Calculated properties

We ran PBEsol on AuPd (space group P-6m2) and found that its mean distance to the nearest neighbour is 2.802 Å, its lattice constant a is 2.802 Å, its lattice constant c is 4.647 Å and its mean distance from the Au site to its 12 nearest neighbours is 2.817 Å. We ran r2SCAN+rVV10 on RbHg2VBr8 (space group P-1) and found that its energy above hull is 42 meV/atom, its cohesive energy is 2.56 eV/atom, its density is 5.15 g/cm³ and its formation energy with spin-orbit coupling is -0.962 eV/atom. When molybdenum disilicide (001)/aluminum antimonide (110) is calculated with r2SCAN+rVV10 (remark: this method failed a lab check: work of separation), the work of separation is 1.37 J/m². When La8Te (space group P-62m) is calculated with r2SCAN, the formation energy is -0.36 eV/atom. We ran r2SCAN on BaSrPdGa (space group R3m) (at 6 GPa) (remark: without LO-TO splitting) and found that its highest zone-center phonon frequency is 162 cm-1. When MgRh4Ge6 (space group I-42m) is calculated with r2SCAN, the nearest neighbours (Rh–Ge) is 2.39 Å and the nearest neighbours (Mg–Rh) is 2.92 Å. We ran HSE06 + SOC on CB electrons in C4H18Cl6Hg3N2O2S2 (space group P-1) and found that its Seebeck coefficient at 300 K (doping 1e+18 per cm³) is -525 μV/K, its Seebeck coefficient at 300 K (doping 1e+19 per cm³) is -329 μV/K, its Seebeck coefficient at 300 K (doping 1e+20 per cm³) is -148 μV/K and its Seebeck coefficient at 300 K (doping 1e+21 per cm³) is -31 μV/K. When Ba2Pd3Au (space group R-3m) is calculated with r2SCAN, the elastic constant (C11) is 114 GPa, the elastic constant (C12) is 56.7 GPa, the elastic constant (C13) is 59.3 GPa, the elastic constant (C33) is 128 GPa, the elastic constant (C44) is 21.4 GPa and the elastic constant (C14) is 6.6 GPa. We ran r2SCAN + SOC on CB electrons in chalcopyrite cadmium silicon phosphide and found that its Seebeck coefficient at 900 K (doping 1e+18 per cm³) is -562 μV/K, its Seebeck coefficient at 900 K (doping 1e+19 per cm³) is -368 μV/K, its Seebeck coefficient at 900 K (doping 1e+20 per cm³) is -206 μV/K and its Seebeck coefficient at 900 K (doping 1e+21 per cm³) is -98 μV/K. We ran r2SCAN+rVV10 on RbTaI6 (space group F-43m) and found that its shear modulus is 4.9 GPa, its Young's modulus is 12.9 GPa, its Poisson ratio is 0.32, its density is 4.73 g/cm³, its hydrostatic bulk modulus is 11.7 GPa and its universal anisotropy index is 1.7. When Sc3Ni8Sb (space group R3m) is calculated with r2SCAN, the electrons per atom (filled shells, Sc 3d) is 2.0, the band centre from the Fermi level (filled shells, Sc 3d) is -2.41 eV, the electrons per atom (filled shells, Ni 3d) is 8.9, the band centre from the Fermi level (filled shells, Ni 3d) is -2.01 eV, the electrons per atom (filled shells, Sb 5s) is 1.6 and the band centre from the Fermi level (filled shells, Sb 5s) is -10.51 eV. When BaTa2F12 (space group P1) is calculated with r2SCAN, the isochoric specific heat at 298 K is 0.424 J/(g K). When Pd2CuSi4 (space group R-3m) is calculated with anisotropic Eliashberg theory in PBEsol, the superconducting temperature by anisotropic Eliashberg theory is 6.4 K. We ran HSE06 on Ge5O(AsO4)6 (space group R-3) and found that its calculated least direct gap is 4.81 eV. We ran r2SCAN+rVV10 on Li2CaThTe4 (space group P2/m) and found that its quadrupole coupling size (Th) is 861 MHz and its highest NQR line (Th) is 253 MHz. We ran HSE06 on thallium cobalt trichloride (TlCoCl3) (space group P6_3/mmc) and found that its calculated band gap is 4.22 eV. When La4P3F (space group Cmmm) is calculated with r2SCAN+rVV10, the interband ε2 (0.5 eV) is 25, the interband ε2 (0.75 eV) is 13, the interband ε2 (1 eV) is 4.9, the interband ε2 (1.25 eV) is 2.1, the interband ε2 (1.5 eV) is 1.7 and the interband ε2 (2 eV) is 3.2. We ran PBEsol on Bi2MoO6 (space group I-42m) and found that its volume is 15.5 Å³/atom. Experiment gives Bi2MoO6 (Pca21) a volume of 13.64 Å³/atom (diffraction). When TmAu2 (space group I4/mmm) is calculated with r2SCAN, the mean ε2 of the transitions between bands from 800 to 2500 nm is 10.4, the mean absorption of a small sphere in water from 700 to 1350 nm is 7.1 μm² per μm³ and the mean absorption of a small sphere in water from 400 to 700 nm is 18.3 μm² per μm³. When Cs3Cu8Se6 (space group C2/m) is calculated with r2SCAN, the bulk modulus is 38 GPa. When V2B3 (space group Cmcm) is calculated with r2SCAN, the lowest optical phonon at the zone centre (negative if imaginary) is 192.8 cm⁻¹. When the (110) face of Fe4ZnGa (space group C2/m) (10.5 Å film) is calculated with PBEsol, the surface energy is 2.73 J/m2. When Ta2Nb4MoW5 (space group Cm) is calculated with r2SCAN, the mean distance from Mo to its 8 nearest neighbours is 2.785 Å and the mean distance from W to its 8 nearest neighbours is 2.793 Å. We ran r2SCAN+rVV10 and r2SCAN on HgZnSeS (space group R3m) and found that its strongest infrared line is 192 cm-1, its strongest infrared line's intensity is 551 km/mol, its total infrared intensity is 1137 km/mol and its highest polar longitudinal frequency is 329 cm-1. When Sr3ScRhO6 (space group R-3c) is calculated with r2SCAN, the formation energy is -2.85 eV/atom. We ran vdW-DF3-opt2 on Ca2Pt2Hg (space group Immm) and found that its density of states within about 0.2 eV of the Fermi level is 0.423 states/eV per atom. We ran vdW-DF2 on In at the Ga position (site 1 of 2) in Ga2AlAs3 (space group C222_1) (1 in 8) (remark: doubtful: it includes the strain energy of another functional's geometry) and found that its substitution energy is 0.35 eV. We ran r2SCAN on Na3Sr2TaS6 (space group C2/m) and found that its mean Bader charge (Na) is 0.87 e, its mean Bader charge (Sr) is 1.51 e, its mean Bader charge (Ta) is 2.31 e and its mean Bader charge (S) is -1.32 e. We ran r2SCAN on Mg2AgZn3 (space group R-3m) and found that its shear modulus is 51.0 GPa, its Young's modulus is 126 GPa, its Poisson ratio is 0.24, its density is 5.86 g/cm³, its hydrostatic bulk modulus is 80.0 GPa and its universal anisotropy index is 0.26. When BeCu2BrCl3 (space group Cm) (-0.8% biaxial strain in the (010) plane) is calculated with HSE06, the lowest optical phonon at the zone centre (negative if imaginary) is 51.98 cm⁻¹. When hole-type charge carriers in Sr4MgSi2N6 (space group Fddd) is calculated with HSE06 + SOC, the Seebeck coefficient at 900 K (doping 1e+18 per cm³) is 770 μV/K, the Seebeck coefficient at 900 K (doping 1e+19 per cm³) is 572 μV/K, the Seebeck coefficient at 900 K (doping 1e+20 per cm³) is 374 μV/K and the Seebeck coefficient at 900 K (doping 1e+21 per cm³) is 179 μV/K. We ran r2SCAN with HSE06 band edges on S at the O position in magnesium selenate (MgSeO4) (space group Cmcm) (site 8f at 0 0.24 0.04, in equilibrium with the phases into which the crystal would decompose) and found that its formation energy with Fermi level in mid gap is 6.38 eV.